Simulation summary

YRh$_{2}$ intermetallic (space group No. 227) by r2SCAN → formation energy -0.77 eV atom⁻¹ [observed: formation enthalpy = -196 kJ/mol, or -0.678 eV per atom (by direct-synthesis calorimetry)]
Tl2SrPbO6 (space group R3) by HSE06 → theoretical band gap 0.99 eV
cerium actinium nitride CeAc$_{4}$N$_{5}$ (space group No. 79) by r2SCAN → electric field gradient (EFG) V$_{zz}$ at actinium nuclei -12.7 ×10²¹ V/m², EFG asymmetry parameter η at the Ac site 0.79
strontium magnesium silicide Sr$_{3}$Mg$_{4}$Si$_{4}$ (space group No. 71) by r2SCAN → maximum ρλ over the transport axes 538 ×10⁻¹⁶ Ω m²
film of P4/nmm CuMnAs(001) on Fm$\bar{3}$m NiO(100) by r2SCAN+rVV10 (remark: this method failed a lab check: work of separation) → W$_{sep}$ 1.68 J/m2
amorphous Te$_{0.77}$Se$_{0.13}$Ge$_{0.1}$ by r2SCAN+rVV10 (remark: a learned potential made the glass; this method failed its lab check; its conductivities tend to be low) → AF thermal conductivity at room temperature 0.127 W/mK, thermal diffusivity α at room temperature 0.112 mm²/s
Zr$_{3}$Zn$_{11}$ intermetallic (space group No. 71) by r2SCAN → formation energy -0.28 eV atom⁻¹
AlAsInP (space group No. 156) by r2SCAN → lowest Γ-point phonon frequency excluding acoustic modes (imaginary reported as negative) 44.57 cm^-1, mean high-frequency relative permittivity 8.885, n$_{∞}$ (orientational average) 2.981